Simulation summary

r2SCAN run on Ag₈Si (space group No. 139) finished: cell volume per atom = 17.0 Å^3/atom
r2SCAN+rVV10 run on FeMnCo₂Ni₈ (space group No. 162) finished: cell volume per atom = 10.8 Å^3/atom
r2SCAN run on Sc4Mg3Bi (space group C2/m) finished: cell volume per atom = 23.4 Å^3/atom
r2SCAN run on ZrZn₃ (space group No. 194) finished: cell volume per atom = 16.0 Å^3/atom
r2SCAN+rVV10 run on Ba2AgP (space group R3m) finished: cell volume per atom = 37.5 Å^3/atom
r2SCAN run on La₄NiSn₈ (space group No. 25) finished: cell volume per atom = 28.2 Å^3/atom
r2SCAN run on Y₅Si₂B₈ (space group No. 127) finished: cell volume per atom = 14.2 Å^3/atom
r2SCAN+rVV10 run on Eu3PtCl3 (space group I4132) finished: cell volume per atom = 28.9 Å^3/atom
HISS run on MoAs₂ (space group No. 12) finished: cell volume per atom = 16.3 Å^3/atom; vs lab value: MoAs2 (C2): volume 16.77 Å³/atom (diffraction)
r2SCAN run on K₃SrF₅ (space group No. 187) finished: cell volume per atom = 19.9 Å^3/atom
r2SCAN+U run on Li₅CoCl₈ (space group No. 65) finished: cell volume per atom = 18.5 Å^3/atom
Stillinger-Weber (force field) run on zinc blende HgTe finished: cell volume per atom = 33.7 Å^3/atom; vs lab value: volume 33.85 Å³/atom (diffraction)
PBEsol run on ordered Cs₀.₅K₀.₅Cl₀.₅I₀.₅ (space group No. 160) finished: cell volume per atom = 41.7 Å^3/atom
PET-OMAD-S (machine-learned potential) run on Y₄Zn₂MgAl (space group No. 123), 1:1 superlattice finished: cell volume per atom = 23.2 Å^3/atom
HSE06 run on CsNa₂BiF₆ (space group No. 146) finished: cell volume per atom = 17.9 Å^3/atom
r2SCAN run on Ti₄Rh₇Ge₆ (space group No. 229) finished: cell volume per atom = 14.9 Å^3/atom
HSE06 run on Pd2NiPtSi2 (space group P21/m), 4 + 4 superlattice finished: cell volume per atom = 13.7 Å^3/atom
r2SCAN run on HfNiCu (space group No. 107) finished: cell volume per atom = 14.4 Å^3/atom
r2SCAN run on Hf₂W₃Pt (space group No. 166) finished: cell volume per atom = 17.8 Å^3/atom
r2SCAN+rVV10 run on Li₂Tl₃InI₆ (space group No. 12) finished: cell volume per atom = 36.4 Å^3/atom
AM05 run on MgCdSSe (space group Pmm2) finished: cell volume per atom = 25.5 Å^3/atom
r2SCAN run on Pr₂Mn₂O₃Se₂ (space group No. 139) finished: cell volume per atom = 17.7 Å^3/atom
r2SCAN+rVV10 run on K₃Rh₉In₃Sn₈ (space group No. 166), without spin polarization finished: cell volume per atom = 23.3 Å^3/atom
PBEsol run on MgAl₂Se₄ (space group No. 46), Ima2 ordered phase finished: cell volume per atom = 24.6 Å^3/atom